formula; symmetry; system; method; remark; result; experiment
YbHCl; P4/nmm, tetragonal; -; DFT-r2SCAN; -; mean electron mass 0.59 electron masses; -
BeAl2C2; I-42d, tetragonal; -; HSE06 with spin-orbit coupling; -; computed band gap 1.40 eV; -
B5P3AsSb; R3m, rhombohedral; -; GFN1-xTB (tight binding); -; lowest optical phonon at the zone centre (negative if imaginary) 76.63 cm⁻¹; -
Mg4VO5; I4/m, tetragonal; -; r²SCAN+U shifted to the HSE06 gap; -; "refractive index at long wavelengths 1.80; electronic permittivity 3.25; refractive index at 589 nm 1.83; birefringence at long wavelengths 0.028; birefringence at 589 nm 0.034; Abbe number 47"; -
Ag3PSe4; Pmn2_1, orthorhombic; substitutional Sr on the Ag site (Sr(Ag)); DFT-HSE06; -; "transition level above valence band (+1/-1) 1.23 eV; transition level below conduction band (+1/-1) 0.17 eV"; -
Sc3RuSi3; Pnma, orthorhombic; -; DFT-r2SCAN; -; bulk modulus 127 GPa; -
cristobalite-type boron arsenate; -; substitutional Fe on the As site (Fe(As)); r²SCAN with HSE06 band edges; further charges may be stable; "transition level above valence band (-1/-2) 4.53 eV; transition level below conduction band (-1/-2) 2.33 eV; transition level above valence band (-2/-4) 6.25 eV; transition level below conduction band (-2/-4) 0.61 eV"; -
EuYRh2B2N2; P4mm, tetragonal; -; DFT-r2SCAN; -; volume 13.1 Å³ per atom; -
La3Mg3Pd2In; P-62m; -; DFT-r2SCAN; -; "field gradient Vzz (In) -5.57 ×10²¹ V/m²; field gradient's asymmetry (In) 0.00; quadrupole coupling size (In) 104 MHz; highest NQR line (In) 17.3 MHz"; -
IrRhCoAl3; P4mm; Ag substituting for Ir, 1 in 4; PBEsol+DMFT; -; "largest lasting moment of a d shell in the paramagnet 0.364 μB; largest instantaneous moment of a d shell 1.362 μB"; -
melilite-type strontium zinc silicate (101) surface; -; top layer O (out of SiO3), then Sr, SiO2 (out of SiO3) and ZnO, from the bulk band edges; DFT-r2SCAN; -; surface electron affinity 1.33 eV; -
Sr2Cu3O4Cl2 (103) surface; I4/mmm, tetragonal; top layer a half-occupied layer of Cu, then O2Cl, from the bulk band edges; DFT-HSE06; -; surface ionization energy 5.41 eV; -
CaY2Al9; R-3m, rhombohedral; substitutional W on the Ca site (W(Ca)), substituted fraction x = 1/4; PET-OMAD-S (machine-learned potential); -; substitution energy 2.57 eV; -
Zr6TaIr5; Cmmm, orthorhombic; -; DFT-r2SCAN; -; "width of hyperbolic range 0.00 eV; mean interband ε2 from 800 to 2500 nm 50"; -
C13H12AgN3O3; P-1, triclinic; -; DFT-HSE06; -; "computed least direct gap 3.25 eV; computed band gap with spin-orbit coupling 3.18 eV"; -
barium dititanate; Pnma, orthorhombic; substitutional La on the Ba site (La(Ba)); DFT-HSE06; further charges may be stable; "transition level above valence band (+1/0) 4.11 eV; transition level below conduction band (+1/0) 0.43 eV"; -
Ba2GaMoO6; I4/mmm, tetragonal; -; r²SCAN+U; -; "rms displacement at 298 K (O, c) 0.079 Å; rms displacement at 298 K (O, perpendicular to c) 0.079 Å"; -
Na2AlBO4; I-4, tetragonal; -; RPA@r²SCAN; -; energy of formation -2.65 eV per atom; -
TiMoCu; P4/nmm, tetragonal; -; DFT-PBEsol; -; computed band gap 0.00 eV; -
cubic trivanadium silicide; -; -; DFT-r2SCAN; -; "Poisson's ratio (Hill average) 0.427; longitudinal speed of sound in a polycrystal 6.512 km/s; transverse speed of sound in a polycrystal 2.320 km/s; elastic Debye temperature 335.2 K"; Poisson's ratio 0.298, longitudinal speed of sound 7.116 km/s (ultrasonic), transverse speed of sound 3.819 km/s (ultrasonic), Debye temperature 410 K (A15, single crystal, calorimetric, nonirradiated)
MgCo3Al2; P4/mmm, tetragonal; -; DFT-r2SCAN; -; "unscreened plasma energy of free electrons 4.22 eV; least unscreened plasma energy over polarisations 3.71 eV; lowest plasmon 17.82 eV; plasmonic quality −ε1/ε2 at 633 nm 0.02; sunlight absorbed by an opaque piece 45 %; daylight through a 10 nm film 28 %"; -
C4H12Cl3N4O2Rh; P-1; -; r²SCAN+rVV10; -; "electrons per atom (filled shells, N 2p) 3.8; band centre from the valence band top (filled shells, N 2p) -6.09 eV; electrons per atom (filled shells, H 1s) 0.5; band centre from the valence band top (filled shells, H 1s) -6.21 eV; electrons per atom (filled shells, Cl 3p) 5.6; band centre from the valence band top (filled shells, Cl 3p) -1.70 eV"; -
CdGa2Se2Te2; P1; Ge substituting for Ga (site 1 of 2), 1 in 10; r²SCAN+D3(BJ)-ATM; -; "net spin moment of the cell 1 μB; largest spin moment on one atom 0.140 μB"; -
C10H8ClN3O2; P-1; -; r²SCAN+SOC; -; "valence spin splitting 0.00 meV; valence spin splitting coefficient α 0.00 eV Å; conduction spin splitting 0.00 meV; conduction spin splitting coefficient α 0.00 eV Å"; -
NiPtZn3Sn2; P63/mmc; -; DFT-r2SCAN; -; "field gradient Vzz (Ni) 1.10 ×10²¹ V/m²; field gradient's asymmetry (Ni) 0.00; quadrupole coupling size (Ni) 4.32 MHz; highest NQR line (Ni) 2.16 MHz; field gradient Vzz (Sn) -5.21 ×10²¹ V/m²; field gradient's asymmetry (Sn) 0.00"; -
HgC4N2H4Br2; Imma, orthorhombic; -; r²SCAN+SOC; -; "valence spin splitting 0.00 meV; valence spin splitting coefficient α 0.00 eV Å; conduction spin splitting 0.00 meV; conduction spin splitting coefficient α 0.00 eV Å"; -
Fe2VTe4; C2/m; -; DFT-r2SCAN; -; largest spin moment within a sphere 3.10 μB; -
CuAu-I-type Ga2SbAs; -; electron self-trapping; r²SCAN+rVV10; no self-trapped carrier was found; trapping energy 0.00 eV; -
Ag3VSe4; P-43m, cubic; -; r²SCAN+rVV10; -; "energy above hull 66 meV/atom; cohesive energy 3.49 eV/atom; density 5.09 g/cm³"; -
GeSiCSn; Cc, monoclinic; at 5 gigapascals; PET-MAD-S 1.6+D3(BJ) (machine-learned potential); -; lowest optical phonon at the zone centre (negative if imaginary) 105.4 cm⁻¹; -
orthorhombic perovskite KNbO3 (010)/cubic SrTiO3 (110); -; -; r²SCAN+rVV10 with HSE06 band edges; -; "valence offset (film less substrate) -0.332 eV; conduction offset (film less substrate) -0.377 eV"; -
anti-ThCr2Si2-type La2BiO2 (101)/orthorhombic NiSi (111) interface; -; -; r²SCAN+rVV10; -; "work of separation 1.80 J/m²; shortest distance across 1.97 Å; contact potential -1.29 eV"; -